Reported measurements

composition	cell volume V (measured)
PrSi (FeB-type orthorhombic, Pnma, Z = 4, Pnma setting, powder XRD)	192.3 Å³, or 24.04 Å³ per atom
K2CuF4 (K2NiF4 type, I4/mmm, Z = 2, single crystal, X-ray diffraction)	218.9 Å³, or 15.64 Å³ per atom
HgAl2Se4 (defect chalcopyrite, I-4, Z = 2, 298 K)	346.4 Å³, or 24.74 Å³ per atom
Pu2C3 (I-43d, 40 atoms per cell, diffraction)	538.4 Å³, or 13.46 Å³ per atom